We ran HSE06 on rhombohedral Sb2S2Te in R3m and found that its calculated minimum vertical band gap is 1.050 eV.
When trigonal GeSi2 in P3m1 (-2.4% uniaxial strain along [0001]) is calculated with HSE06, the calculated minimum vertical band gap is 1.588 eV.
We ran PBE0 on monoclinic GaCdCuS3 in Cm (+1.5% biaxial strain in the (001) plane) and found that its calculated minimum vertical band gap is 2.072 eV.
When ZnMgO2 (alloy, P63mc) is measured, the band gap is 4.5 eV (film). When tetragonal ZnMgO2 in P4/nmm (at 3 GPa) is calculated with revPBE0, the calculated minimum vertical band gap is 5.659 eV.
Measurements on unstrained Cu2SiS3 (Cc) find a band gap of 2.56 eV (powder). When orthorhombic Cu2SiS3 in Imm2 (-0.75% biaxial strain in the (010) plane) is calculated with r2SCAN+rVV10, the calculated minimum vertical band gap is 0.510 eV.
We ran HSE06 on trigonal WPtPbO6 in P312 and found that its calculated minimum vertical band gap is 3.389 eV.
When the (010) surface of InAlPAs in Cm (6.1 Å film) is calculated with sX-LDA, the calculated minimum vertical band gap is 0.901 eV.
We ran HSE06 on rhombohedral Zn4Cd2MgTe7 in R3m (+1.5% biaxial strain in the (0001) plane, other dimensions held) and found that its calculated minimum vertical band gap is 1.697 eV.
When triclinic C20H16Br2 in P-1 (+1.6% biaxial strain in the (001) plane) is calculated with DSH, the calculated minimum vertical band gap is 5.835 eV.
We ran r2SCAN+D3(BJ) on triclinic C18H4Cl4As4S4 in P-1 (+3% uniaxial strain along [001]) and found that its calculated minimum vertical band gap is 1.003 eV.
When monoclinic HgAu2SiS2Se2 in C2 (on the lattice of Ag2HgSiS2Se2) is calculated with B3LYP+SOC, the calculated minimum vertical band gap is 2.503 eV.
We ran r²SCAN on trigonal Al2BAs3 in P3m1 (at 4.5 GPa) and found that its calculated minimum vertical band gap is 0.869 eV.
When monoclinic Bi2SrBaO6 in Cm is calculated with LDA, the calculated minimum vertical band gap is 1.049 eV.
We ran r²SCAN on Pb4SSeTe2 in R3m and found that its calculated minimum vertical band gap is 0.848 eV.
We ran PBEsol on LaBiO3 in P21/c and found that its calculated minimum vertical band gap is 1.899 eV.
We ran GW (G0W0@r2SCAN) on trigonal IrCuK2H6 in P-3m1 (+1% biaxial strain in the (0001) plane, other dimensions held) and found that its calculated minimum vertical band gap is 3.298 eV.
When Cd2HgSnS4 in Pmm2 (on the lattice of Cd2HgZnS4) is calculated with HSE06, the calculated minimum vertical band gap is 1.813 eV.
We ran HSE06 on rhombohedral CuAg3Se2 in R32 and found that its calculated minimum vertical band gap is 0.759 eV.
We ran HSEsol on Pb4H6Cl10Si4 in P-1 and found that its calculated minimum vertical band gap is 3.151 eV.
We ran PBE0 on tetragonal Ga2LiCsS4 in I-4 and found that its calculated minimum vertical band gap is 3.855 eV.
When trigonal Pb2As2S3Po2 in P-3m1 is calculated with HSE06, the calculated minimum vertical band gap is 0.411 eV.
We ran HSE06+D3(BJ) on monoclinic ZrSn3S3Se5 in Cm and found that its calculated minimum vertical band gap is 1.272 eV.
We ran HSE06+D3 on hexagonal SiHBr3 in P63 (at 8 GPa) and found that its calculated minimum vertical band gap is 5.230 eV.
We ran HISS on K2PtH4 in P42/mnm and found that its calculated minimum vertical band gap is 4.824 eV.